| crystal | space group | case | theory | remark | result | experiment |
|---|---|---|---|---|---|---|
| Ag2ZnGe | F-43m | - | PBEsol+D3(BJ) | - | density of states within about 0.2 eV of the Fermi energy 0.392 states/eV per atom; ⟨v$_{F}$⟩ 8.219 10⁵ m/s | - |
| L12 Ni3Ge | Pm-3m | - | r²SCAN | doubtful | density of states within about 0.2 eV of the Fermi energy 0.487 states/eV per atom | - |
| lanthanum aluminum germanide | I4$_{1}$md, No. 109 | (001) in-plane biaxial strain of +1.2% | GGA-PBEsol | doubtful | density of states within about 0.2 eV of the Fermi energy 0.218 states/eV per atom | - |
| Hf$_{2}$NbCN$_{2}$ | P3m1, No. 156 | - | r²SCAN | - | density of states within about 0.2 eV of the Fermi energy 0.281 states/eV per atom; isotropic shear modulus μ (Hill approximation) 181.7 GPa; E$_{VRH}$ 446.1 GPa; stiffness matrix element C11 506.4 GPa; stiffness matrix element C12 138.5 GPa; stiffness matrix element C13 173.4 GPa | - |
| TiTaCu$_{2}$ | Fm$\bar{3}$m, No. 225 | - | WC | - | density of states within about 0.2 eV of the Fermi energy 1.145 states/eV per atom; ⟨v$_{F}$⟩ 2.082 10⁵ m/s | - |
| AlCu | P$\bar{6}$m2, No. 187 | - | DFT-LDA | - | density of states within about 0.2 eV of the Fermi energy 0.234 states/eV per atom; ⟨v$_{F}$⟩ 8.483 10⁵ m/s; Drude ħω_p (rms average over x, y and z) 6.325 eV; ω$_{p}$ (basal plane) 6.296 eV; ω$_{p}$ ∥ c 6.383 eV; (ρλ)_avg over directions 12.44 10⁻¹⁶ Ω m² | - |
| NiAgRu$_{2}$ | P4/mmm, No. 123 | - | r²SCAN | - | density of states within about 0.2 eV of the Fermi energy 1.206 states/eV per atom; ⟨v$_{F}$⟩ 3.377 10⁵ m/s; isotropic shear modulus μ (Hill approximation) 79.60 GPa; E$_{VRH}$ 214.0 GPa; stiffness matrix element C11 330.4 GPa; stiffness matrix element C12 209.8 GPa | - |
| cubic FeBiO$_{3}$ | - | - | LAK | - | density of states within about 0.2 eV of the Fermi energy 0.307 states/eV per atom; spin polarization ratio near the Fermi energy -27.87 %; largest atomic spin magnetic moment 4.086 μ_B | FeBiO3 (perovskite, R3c): ordered moment = 3.7 μB (for Fe, neutron diffraction) |
| zeta′-Au$_{5}$Sn | - | under uniaxial strain of +1.6% in the [0001] direction | GGA-PBEsol | - | density of states within about 0.2 eV of the Fermi energy 0.244 states/eV per atom; Drude ħω_p (rms average over x, y and z) 5.961 eV; ω$_{p}$ (basal plane) 6.386 eV; ω$_{p}$ ∥ c 5.005 eV; (ρλ)_avg over directions 13.74 10⁻¹⁶ Ω m²; in-plane ρλ product 11.80 10⁻¹⁶ Ω m² | - |
| beta′-CuZn | - | - | GGA-PBEsol | - | density of states within about 0.2 eV of the Fermi energy 0.244 states/eV per atom; ⟨v$_{F}$⟩ 12.89 10⁵ m/s; isotropic shear modulus μ (Hill approximation) 37.76 GPa; E$_{VRH}$ 103.8 GPa; stiffness matrix element C11 145.3 GPa; stiffness matrix element C12 133.3 GPa | shear modulus = 36.9 GPa (298 K, Hill average of single-crystal elastic constants, ultrasonic), C11 = 129.1 GPa (bcc, single crystal, ordered), C12 = 109.7 GPa (experiment); CuZn (bcc): Young's modulus = 98.067 GPa (polycrystal) |
| Cu$_{3}$Sn | P6$_{3}$/mmc, No. 194 | cell parameters taken from Ni$_{3}$Sn | GGA-PBE | - | density of states within about 0.2 eV of the Fermi energy 0.239 states/eV per atom | - |
| hcp cadmium | - | shear strain of +1.5% between the [0001] and [11$\bar{2}$0] directions | GGA-PBEsol | - | density of states within about 0.2 eV of the Fermi energy 0.236 states/eV per atom; ⟨v$_{F}$⟩ 13.16 10⁵ m/s; Drude ħω_p (rms average over x, y and z) 7.973 eV; (ρλ)_avg over directions 11.87 10⁻¹⁶ Ω m²; strain energy per atom 0.190 meV/atom; shear stress τ 0.173 GPa | - |
| cobalt monoboride | Pnma, No. 62 | - | DFT-LDA | doubtful: the average over energy may be far from the value at the Fermi level itself, and can even change the other way | density of states within about 0.2 eV of the Fermi energy 0.184 states/eV per atom | - |
| LaAl$_{6}$ | Pm$\bar{3}$m, No. 221 | - | r²SCAN | doubtful: the average over energy may be far from the value at the Fermi level itself, and can even change the other way | density of states within about 0.2 eV of the Fermi energy 0.898 states/eV per atom | - |
| C15 HfZn$_{2}$ | - | +1.6% biaxial (001) strain at constant perpendicular cell length | GGA-PBEsol | - | density of states within about 0.2 eV of the Fermi energy 1.136 states/eV per atom; Drude ħω_p (rms average over x, y and z) 3.908 eV; ω$_{p}$ (basal plane) 4.007 eV; ω$_{p}$ ∥ c 3.700 eV; (ρλ)_avg over directions 9.364 10⁻¹⁶ Ω m²; in-plane ρλ product 8.694 10⁻¹⁶ Ω m² | - |
| Nb$_{2}$CSn MAX phase | P6$_{3}$/mmc, No. 194 | - | GGA-PBE | - | density of states within about 0.2 eV of the Fermi energy 0.438 states/eV per atom | - |
| diamond-cubic germanium | Fd$\bar{3}$m, No. 227 | +1.5% biaxial (001) strain at constant perpendicular cell length | LAK | doubtful | density of states within about 0.2 eV of the Fermi energy 0.004 states/eV per atom | - |
| rock-salt niobium carbide | - | - | GGA-PBE | - | density of states within about 0.2 eV of the Fermi energy 0.363 states/eV per atom; ⟨v$_{F}$⟩ 8.084 10⁵ m/s; Drude ħω_p (rms average over x, y and z) 7.500 eV; (ρλ)_avg over directions 7.145 10⁻¹⁶ Ω m² | - |
| iron monophosphide | P6$_{3}$/mmc, No. 194 | - | DFT-LDA | - | density of states within about 0.2 eV of the Fermi energy 0.847 states/eV per atom; ⟨v$_{F}$⟩ 3.197 10⁵ m/s | - |
| NbRu$_{2}$Al | Fm$\bar{3}$m, No. 225 | pressurized to 3 GPa | DFT-LDA | - | density of states within about 0.2 eV of the Fermi energy 0.092 states/eV per atom | - |
| LaFe2Ge2 | I4/mmm | (100) surface, 10.2 Å film | GGA-PBEsol | doubtful | density of states within about 0.2 eV of the Fermi energy 1.492 states/eV per atom | - |
| rock-salt scandium monosulfide | - | pressurized to 8 GPa | GGA-PBEsol | - | density of states within about 0.2 eV of the Fermi energy 0.460 states/eV per atom; ⟨v$_{F}$⟩ 8.077 10⁵ m/s; Drude ħω_p (rms average over x, y and z) 7.152 eV; (ρλ)_avg over directions 8.180 10⁻¹⁶ Ω m² | - |
| LaPt$_{4}$In | F$\bar{4}$3m, No. 216 | (001) in-plane biaxial strain of -0.5% | PW91 | - | density of states within about 0.2 eV of the Fermi energy 0.456 states/eV per atom | - |
| TaNbCN | P3m1, No. 156 | (10$\bar{1}$0) in-plane biaxial strain of -3.6% | revPBE | - | density of states within about 0.2 eV of the Fermi energy 0.586 states/eV per atom; ⟨v$_{F}$⟩ 4.139 10⁵ m/s; strain energy per atom 20.91 meV/atom; average in-plane stress (tensile positive) -6.151 GPa | - |
| purple plague | Fm$\bar{3}$m, No. 225 | cell parameters taken from AuIn$_{2}$ | PW91 | - | density of states within about 0.2 eV of the Fermi energy 0.386 states/eV per atom; ⟨v$_{F}$⟩ 9.723 10⁵ m/s | - |
| delta-tungsten mononitride | - | cell parameters taken from WC | GGA-PBE | - | density of states within about 0.2 eV of the Fermi energy 0.500 states/eV per atom; ⟨v$_{F}$⟩ 7.059 10⁵ m/s | - |
| Zr$_{2}$HfN$_{3}$ | P$\bar{3}$m1, No. 164 | cell parameters taken from Zr$_{2}$TiN$_{3}$ | GGA-PBE | - | density of states within about 0.2 eV of the Fermi energy 0.292 states/eV per atom | - |
| Cu$_{3}$Zn$_{2}$Al$_{5}$ | Cm, No. 8 | under uniaxial strain of +2.4% in the [001] direction | DFT-LDA | - | density of states within about 0.2 eV of the Fermi energy 0.274 states/eV per atom; strain energy per atom 2.288 meV/atom; uniaxial normal stress (compression negative) 2.030 GPa | - |
| hcp Mg | P63/mmc | - | PBE+D3 | - | density of states within about 0.2 eV of the Fermi energy 0.420 states/eV per atom; Drude ħω_p (rms average over x, y and z) 7.704 eV; ω$_{p}$ (basal plane) 7.526 eV; ω$_{p}$ ∥ c 8.048 eV; (ρλ)_avg over directions 9.542 10⁻¹⁶ Ω m²; in-plane ρλ product 9.840 10⁻¹⁶ Ω m² | - |
| TaRuRhAl | P4mm, No. 99 | - | rev-vdW-DF2 | - | density of states within about 0.2 eV of the Fermi energy 0.600 states/eV per atom; ⟨v$_{F}$⟩ 4.328 10⁵ m/s | - |
| fluorite-type ScH2 | Fm-3m | - | PW91 | - | density of states within about 0.2 eV of the Fermi energy 0.243 states/eV per atom; ⟨v$_{F}$⟩ 5.442 10⁵ m/s | - |
| VWSi | F$\bar{4}$3m, No. 216 | - | r²SCAN | - | density of states within about 0.2 eV of the Fermi energy 0.616 states/eV per atom; ⟨v$_{F}$⟩ 3.975 10⁵ m/s; spin polarization ratio near the Fermi energy -21.54 %; largest atomic spin magnetic moment 1.516 μ_B | - |